DFT results

According to r²SCAN, Al2CS in P-4m2 (at 600 K) has a lattice thermal conductivity of 40 W/(m K), an isotopically pure lattice thermal conductivity of 40 W/(m K), a lattice thermal conductivity in 100 nm grains of 24 W/(m K), a lattice thermal diffusivity of 16 mm²/s, an isochoric heat capacity of 2.49 MJ/(m³ K) and a heat capacity weighted anharmonic linewidth percent of frequency of 0.79.
At the r²SCAN level, VPd$_{12}$Te$_{3}$ in P4/mmm shows a theoretical band gap of 0.00 eV.
At the r2SCAN+D3(BJ) level, W$_{2}$S in P4/nmm shows a lowest optical phonon at the zone centre (negative if imaginary) of 67.05 cm⁻¹.
According to r2SCAN+rVV10 with HSE06 band edges, S on Cd's site in Cd3TeS2 in Fdd2 (site 16b at 0.02 0.08 0.51, in the growth that favours it most) (remark: further charges may be stable) has a formation energy with Fermi level in mid gap of 2.42 eV.
At the r2SCAN+rVV10 level, CdSb$_{2}$ in Pna2$_{1}$ shows a magnetic moment of 0.00 μB/atom.
According to r²SCAN, PdPtAu in P3m1 has a unscreened plasma energy of free electrons of 6.47 eV, a least unscreened plasma energy over polarisations of 5.98 eV, a plasmonic quality −ε1/ε2 at 633 nm of 0.77, a sunlight absorbed by an opaque piece of 27 %, a daylight through a 10 nm film of 24 % and a width of hyperbolic range of 0.00 eV.
At the r²SCAN level, Hf$_{3}$WAl$_{8}$ in R3m shows a shear modulus of 98.8 GPa, a Young's modulus of 239 GPa, a Poisson ratio of 0.21, a density of 7.89 g/cm³, a hydrostatic bulk modulus of 139 GPa and a universal anisotropy index of 0.04.
At the GGA-PBEsol level, hexaindium heptasulfide in P2$_{1}$/m shows a formation energy of -0.55 eV/atom.
At the r²SCAN level, the S$_{O}$ defect in Sr$_{3}$CaIrO$_{6}$ in R$\bar{3}$c (1 in 24) shows a net spin moment of the cell of 4 μB and a largest spin moment on one atom of 0.534 μB.
According to r2SCAN+rVV10, C$_{4}$H$_{8}$Br$_{4}$STe in P$\bar{1}$ has a shear modulus of 5.0 GPa, a Young's modulus of 13.1 GPa, a Poisson ratio of 0.30, a density of 3.09 g/cm³, a hydrostatic bulk modulus of 10.9 GPa and a universal anisotropy index of 1.4.
At the r2SCAN+rVV10 level, Sc$_{6}$Sn$_{2}$BiTe$_{3}$ in C2/m shows a mean Bader basin volume (Sc) of 12.6 Å³, a mean Bader basin volume (Sn) of 38.3 Å³, a mean Bader basin volume (Bi) of 39.3 Å³ and a mean Bader basin volume (Te) of 38.8 Å³.
At the HSE06 level, MoIr in P4/mmm shows a volume of 14.5 Å³/atom. In experiments on MoIr (Pmma), the volume is 14.64 Å³/atom (diffraction).
At the r2SCAN+rVV10 with HSE06 band edges level, the Ta$_{Ti}$ defect in Ba$_{3}$TiS$_{5}$ in I4/mcm (remark: further charges may be stable) shows a unpaired electrons (charge +1) of 0.00 and a unpaired electrons (charge 0) of 1.
At the r²SCAN level, the SrAg$_{2}$TiS$_{4}$(010) surface in I222 (terminated by 2 S over SrAg$_{2}$Ti) shows an outer atoms move out from slab middle (S) of 0.08 Å.
At the r2SCAN+rVV10 level, CeEuAgTe$_{3}$ in Cmcm shows a theoretical least direct gap of 0.36 eV and a theoretical band gap with spin-orbit coupling of 0.12 eV.
At the r²SCAN level, Pt$_{3}$AlSi$_{5}$ in C2/c shows an interband ε2 (3 eV) of 9.9 and an interband ε2 (5 eV) of 11.